Simulation summary

HSE12s predicts that cubic CrK₃H₆(110) surface (space group Fm-3m) (8.9 Å film) has a surface electron affinity χ of 1.76 eV.

r2SCAN+rVV10 and r2SCAN predicts that monoclinic GaZnAgTe₃ (space group Cm) has an elastic stiffness C44 of 23.6 GPa, an elastic stiffness C55 of 20.8 GPa, an elastic stiffness C66 of 13.7 GPa, an elastic stiffness C15 of -0.9 GPa, an elastic stiffness C25 of -5.4 GPa and an elastic stiffness C35 of 8.3 GPa.

r2SCAN + SOC gives free carriers (electrons) in tetragonal Cd₂GeSiP₄ (space group I-4) a Seebeck coefficient at 600 K and a carrier concentration of 1e+18 cm⁻³ of -600 μV K⁻¹, a Seebeck coefficient at 600 K and a carrier concentration of 1e+19 cm⁻³ of -404 μV K⁻¹, a Seebeck coefficient at 600 K and a carrier concentration of 1e+20 cm⁻³ of -225 μV K⁻¹ and a Seebeck coefficient at 600 K and a carrier concentration of 1e+21 cm⁻³ of -84 μV K⁻¹.

r2SCAN meta-GGA gives monoclinic W₂BaTeO₉ (space group P2₁) (remark: signs depend on the cell's orientation) a linear electrooptic coefficient r12 (electronic only) of -0.10 pm/V, a linear electrooptic coefficient r32 (electronic only) of 0.51 pm/V, a linear electrooptic coefficient r22 (electronic only) of 0.20 pm/V, a linear electrooptic coefficient r52 (electronic only) of -0.32 pm/V, a linear electrooptic coefficient r41 (electronic only) of -0.29 pm/V and a linear electrooptic coefficient r43 (electronic only) of 0.45 pm/V.

r2SCAN meta-GGA predicts that cubic TaAlCa₂O₆ (space group Fm-3m) has a threshold energy for strong absorption (10 per micrometer) of 4.986 eV, a reflectance (589 nm) of 12.63 %, a refractive index at a wavelength of 589 nm of 2.103, an imaginary part of the refractive index at 589 nm of 0.000, a refractive index at a wavelength of 193 nm of 1.910 and an imaginary part of the refractive index at 193 nm of 0.891.

DFT (PBEsol) gives Hf2NbC3 (space group P-3m1) (+1.6% uniaxial strain along [0001], other dimensions held) a lowest q = 0 optical phonon frequency ν_opt (minus sign if imaginary) of 115.6 cm-1.

vdW-DF2 predicts that cubic SiB₆ has an enthalpy of formation of 0.37 eV/atom. Measurements on SiB6 (phase not stated) find a formation enthalpy of -122 kJ/mol.

r2SCAN meta-GGA gives tetragonal ZnCu₃Pt₄ (space group I4/mmm) an absorption cross section per particle volume (C_abs/V) for a small sphere immersed in water, 400 to 700 nm of 18 μm²/μm³ and an absorption cross section per particle volume (C_abs/V) for a small sphere immersed in water, 700 to 1350 nm of 4.2 μm²/μm³.

r2SCAN meta-GGA gives the Be 1s XPS peak of monoclinic Be₂ZnSe₃ (space group Cc) (reference: beryllium, in space group 194) a binding energy below the valence band edge of 112.17 eV, a core-level shift (CLS) of 0.37 eV, an initial-state contribution to the core-level shift of -0.16 eV and a screening contribution to the core-level shift of 0.53 eV.

r2SCAN+rVV10 with HSE06 band edges gives Cd on the K site in tetragonal CdKSb (space group P4/nmm) (in the growth that favours it most) a midgap formation energy of 0.81 eV.

r2SCAN+U predicts that triclinic CoCaSrO₄ (space group P-1) has a Vzz(Sr) of -6.65 ×10²¹ V/m², an EFG asymmetry (Sr) of 0.73, a modulus of the strontium nuclear quadrupole coupling e²Qq/h of 49.1 MHz, a highest ν_NQR(Sr) of 7.82 MHz, a Vzz(Ca) of -2.94 ×10²¹ V/m² and an EFG asymmetry (Ca) of 0.56.

r2SCAN+rVV10 predicts that rhombohedral CaBaS₂ (space group R-3m) (at 300 K) has a median mean free path of heat carriers of 28 nm, a median group velocity of heat-carrying phonons of 2.4 km s⁻¹ and a median heat-carrier lifetime of 12 ps.

r2SCAN meta-GGA gives monazite LaPO₄(001) surface (terminated by a half layer of O, with La beneath, from the bulk band edges) a surface electron affinity χ of 2.29 eV.

HSE06 hybrid DFT predicts that In15AlO24 (space group Aea2) has a calculated smallest valence-to-conduction band separation at the same k-point of 2.34 eV.

r2SCAN meta-GGA predicts that cubic Co₄ZrSc (space group F-43m) has a L* of 82, a color coordinate a* of 0.00, a CIELAB b* of 1 and a CIE 1976 a,b chroma of 1.

r2SCAN meta-GGA predicts that the (211) surface of BeGa2GeN4 (space group I-42m) (remark: may be polar) has a surface energy γ of 2.59 J/m².

r2SCAN+rVV10 gives GaAsO3 (space group C2/c) a density ρ of 5.13 g/cc, a ΔE vs. competing phases of 77 meV atom⁻¹ and a cohesive energy (E_coh) of 4.57 eV/atom.

r2SCAN+U and HSE06 gives orthorhombic Mn₃O₄ (space group Pbcm) a static dielectric constant κ of 19.6.

r2SCAN meta-GGA predicts that C54-TiSi₂(111)/Si(001) interface with interstitial O (1.12×10¹⁴ per cm²) (remark: an idealized interface; this method failed its lab check) has an n-type Schottky barrier height of 0.31 eV and a valence-band Schottky barrier of 0.47 eV.

DFT (PBEsol) gives Ba3P2O2Se6 (space group P-3m1) a lowest q = 0 optical phonon frequency ν_opt (minus sign if imaginary) of -37.01 cm-1.

r2SCAN meta-GGA predicts that tetragonal Rh₄MgSr₂Ge₃ (space group P-4m2) has an average QTAIM charge of Sr of 1.38 e, an average QTAIM charge of Mg of 1.52 e, an average QTAIM charge of Rh of -1.00 e and an average QTAIM charge of Ge of -0.10 e.

LAK predicts that cubic LuH₂ has an enthalpy of formation of -0.71 eV/atom. In experiments on it, the formation enthalpy is -49.5 kcal/mol, or -0.716 eV/atom (from dissociation pressures).

r2SCAN+D3(BJ)-ATM+SOC predicts that fergusonite LaNbO4 (space group C2/c) (+1.5% shear strain between [100] and [010]) has a calculated Eg of 4.42 eV. Measurements on LaNbO4 (C2/c) find an optical gap of 4.35 eV (from a fit that allows for excitons, at an unstated temperature, by diffuse reflectance, on a powder).

r2SCAN meta-GGA predicts that the (110) surface of CrB-type SrSi (space group Cmcm) (ending in Sr over Si) has a surface energy γ of 0.98 J/m².

r2SCAN meta-GGA gives orthorhombic Au₂YLa (space group Amm2) an optical dielectric constant (real part, 633 nm) of -8.6 and an ε″(633 nm) of 13.

r2SCAN meta-GGA gives Sm11Ni4In9 (space group Cmmm) a volume of 24.8 Å³/atom.

r2SCAN meta-GGA predicts that rhombohedral Ga₂ZnPdSc₄ (space group R-3m) has a modulus of the zinc nuclear quadrupole coupling e²Qq/h of 1.81 MHz, a highest ν_NQR(Zn) of 0.544 MHz, a Vzz(Ga) of -0.26 ×10²¹ V/m², an EFG asymmetry (Ga) of 0.00, a modulus of the gallium nuclear quadrupole coupling e²Qq/h of 1.09 MHz and a highest ν_NQR(Ga) of 0.545 MHz.

r2SCAN meta-GGA predicts that BaY2CuO5 (space group Pnma) has an elastic stiffness C11 of 241 GPa, an elastic stiffness C12 of 77.6 GPa, an elastic stiffness C13 of 93.5 GPa, an elastic stiffness C22 of 295 GPa, an elastic stiffness C23 of 68.3 GPa and an elastic stiffness C33 of 189 GPa.

r2SCAN+rVV10 gives monoclinic SrGeS₃ (space group C2/m) a Pugh's ratio B/G of 2.01, a compressional wave velocity of 4.40 km s⁻¹, a shear sound velocity of 2.41 km s⁻¹, an average sound speed v_avg of 2.68 km s⁻¹, a Debye temperature TD of 277 K and a glass limit of κ_lat of 0.62 W/(m·K).

r2SCAN meta-GGA predicts that orthorhombic Li₂S₂O₇ (space group Pnma) has an electron occupation of the 3p subshell per sulfur atom of 1.3, an occupied S 3p band center relative to the valence band maximum of -6.34 eV, an electron occupation of the 2p subshell per oxygen atom of 4.9 and an occupied O 2p band center relative to the valence band maximum of -2.94 eV.

r2SCAN with the coupling to phonons gives hexagonal Ti₃N (space group P6₃22) (spin-orbit: if heavy) a Sommerfeld constant from r2SCAN with any spin-orbit coupling correction included of 3.73 mJ/(mol K²).

r2SCAN meta-GGA gives monoclinic MoV₅ (space group C2/m) a resistivity × MFP, worst axis of 10.8 ×10⁻¹⁶ Ω m².